Computed values

Within r²SCAN, tetragonal Hf₂Ta₅Ag [P4/mmm] is found to have a calculated band gap of 0.0 eV.

rhombohedral TaMoC₂ [R-3m] was studied in r²SCAN, where its calculated band gap equals 0.0 eV.

Within r²SCAN, hexagonal Sc₂Tl [P6₃/mmc] is found to have a density of 7.08 g/cm³, an energy above competing phases of -26 meV/atom, a cohesive energy of 3.75 eV/atom and a states at Fermi level of 0.87 per eV per atom.

Within r²SCAN, orthorhombic LaFeSi₂ [Cmcm] is found to have a net moment of 0.0 μB/atom.

cubic TiMo [Pm-3m] was studied in MACE-MPA-0 (machine-learned potential), where its volume equals 16 Å³/atom.

orthorhombic BaSbF₅ [Pbcm] was studied in r2SCAN, of the electrons alone, at long wavelengths, where its refractive index equals 1.572 and its birefringence equals 0.047.

YSnSe2Cl [Pnma] (no spin) was studied in GGA-PBE, where its energy of formation equals -1.4 eV/atom.

WCu2Pt [P4/mmm] was studied in LDA, where its density of states within about 0.2 eV of the Fermi level equals 1.195 states/eV per atom and its mean Fermi velocity equals 2.794 10⁵ m/s.

CaCo3C [Pm-3m] was studied in r²SCAN, where its density equals 6.32 g/cm³, its energy above competing phases equals 310 meV/atom, its cohesive energy equals 4.56 eV/atom and its states at Fermi level equals 0.42 per eV per atom.

rhombohedral sodium lanthanum oxide (NaLaO₂) [R-3m] was studied in GGA-PBEsol (remark: without LO-TO splitting), where its top optical phonon equals 416 cm-1.

RbUF4 [Pnma] was studied in r²SCAN (remark: the magnetic order is undecided), where its net moment equals 0.0 μB/atom.

tetragonal lithium cyanamide (Li₂CN₂) [I4/mmm] was studied in HSE06, where its calculated smallest direct gap equals 4.927 eV.

Within BLYP, wurtzite cadmium telluride [P6₃mc] is found to have a volume of 38 Å³/atom. In the lab, CdTe (F-43m) shows a volume of 34.01 Å³/atom (diffraction).

Within r²SCAN, trigonal TaWN [P3m1] is found to have a bulk modulus of 318 GPa.

Within GGA-PBE, the (11-20) surface of GaInAsSb [P3m1] (6.6 Å film) is found to have a surface energy of 0.4 J/m2.

Within r²SCAN, InSeI [Pnnm] is found to have a mean electron mass of 0.22 m_e.

Within r2SCAN+rVV10, beta-K₂Hg₃Ge₂S₈ is found to have a density of 4.68 g/cm³, an energy above competing phases of -16 meV/atom and a cohesive energy of 3.11 eV/atom. Experiment gives K2Hg3Ge2S8 (orthorhombic, Aea2) a density of 4.674 g/cm³ (calculated from X-ray cell).

rhombohedral CsMnCrBr₆ [R3] (transition: Curie) was studied in r2SCAN+U+rVV10 fit to orders, Monte Carlo, where its Curie temperature by the fit to orders equals 231 K.

Within GGA-PBEsol, thortveitite (scandium disilicate) [C2/m] is found to have a calculated smallest direct gap of 4.558 eV.

Within r2SCAN+rVV10, tetragonal Cu₃Cl₄ [I-42m] is found to have a volume of 20 Å³/atom.

Within HSE06, TlRhSnBr6 [P1] is found to have a calculated band gap of 2.4 eV.

Within GGA-PBEsol, cubic CsK₂Bi [Fm-3m] is found to have a volume of 41 Å³/atom.

Within LDA, Pt2Mo-type VNi2 [Immm] is found to have a calculated band gap of 0.0 eV.

Within GGA-PBE, α-germanium telluride ((0001) in-plane biaxial strain of -1%) is found to have a hole mass (harmonic mean over directions) of 0.203 m_e, an energy relative to the unstrained cell of 1.554 meV/atom and a mean in-plane stress, positive in tension of -0.886 GPa. As measured, GeTe (R3m) has a hole mass of 0.3 m_e (2e+20 carriers per cm³, density-of-states).